Simulation summary

compound & space group & theory & result & experimental value \\
\hline
orthorhombic Pd$_{3}$Si & Pnma, #62 & r²SCAN & resistivity at 300 K (a) 30 μΩ cm; resistivity at 300 K (b) 19 μΩ cm; resistivity at 300 K (c) 26 μΩ cm & - \\
C49 HfSi2 & Cmcm & r²SCAN & resistivity at 300 K (a) 14 μΩ cm; resistivity at 300 K (b) 37 μΩ cm; resistivity at 300 K (c) 12 μΩ cm & resistivity 62 μΩ cm (bulk cast sputtering target), resistivity 50 μΩ cm (295 K) \\
trigonal AlGa$_{2}$Ni$_{2}$ & P$\bar{3}$m1, #164 & r²SCAN & resistivity at 300 K (a) 5.7 μΩ cm; resistivity at 300 K (c) 6.7 μΩ cm & - \\
tetragonal Au$_{2}$Nb$_{3}$ & I4/mmm, #139 & PBEsol+SOC & resistivity at 300 K (a) 24 μΩ cm; resistivity at 300 K (c) 40 μΩ cm & - \\
orthorhombic Sc$_{5}$As$_{4}$Se & Immm, #71 & r²SCAN & resistivity at 300 K (a) 18 μΩ cm; resistivity at 300 K (b) 16 μΩ cm; resistivity at 300 K (c) 21 μΩ cm & - \\
tetragonal ordered Hf$_{0.2}$Zr$_{0.8}$C & I4/mmm, #139 & PBEsol+SOC & resistivity at 300 K (a) 18 μΩ cm; resistivity at 300 K (c) 17 μΩ cm & - \\
tetragonal Sn$_{2}$Zn$_{2}$Ba & P4/nmm, #129 & r²SCAN & resistivity at 300 K (a) 15 μΩ cm; resistivity at 300 K (c) 110 μΩ cm & - \\
tetragonal Ga$_{2}$Ir$_{2}$Co$_{2}$MnTi & P$\bar{4}$m2, #115 & PBEsol & resistivity at 300 K (a) 23 μΩ cm; resistivity at 300 K (c) 34 μΩ cm & - \\
orthorhombic Ni$_{7}$Ca$_{2}$P$_{4}$ & Pmn2$_{1}$, #31 & PBEsol & resistivity at 300 K (a) 46 μΩ cm; resistivity at 300 K (b) 130 μΩ cm; resistivity at 300 K (c) 190 μΩ cm & - \\
orthorhombic AlSc$_{3}$O & Cmcm, #63 & r²SCAN & resistivity at 300 K (a) 19 μΩ cm; resistivity at 300 K (b) 150 μΩ cm; resistivity at 300 K (c) 54 μΩ cm & - \\
tetragonal InPd$_{2}$Sm$_{2}$ & P4/mbm, #127 & r²SCAN & resistivity at 300 K (a) 40 μΩ cm; resistivity at 300 K (c) 38 μΩ cm & - \\
hexagonal IrRuMg$_{4}$Ge$_{2}$ & P$\bar{6}$m2, #187 & PBEsol+SOC & resistivity at 300 K (a) 23 μΩ cm; resistivity at 300 K (c) 94 μΩ cm & - \\
Sr2PdAu3Al4 & P-4m2 & PBEsol+SOC & resistivity at 300 K (a) 24 μΩ cm; resistivity at 300 K (c) 62 μΩ cm & - \\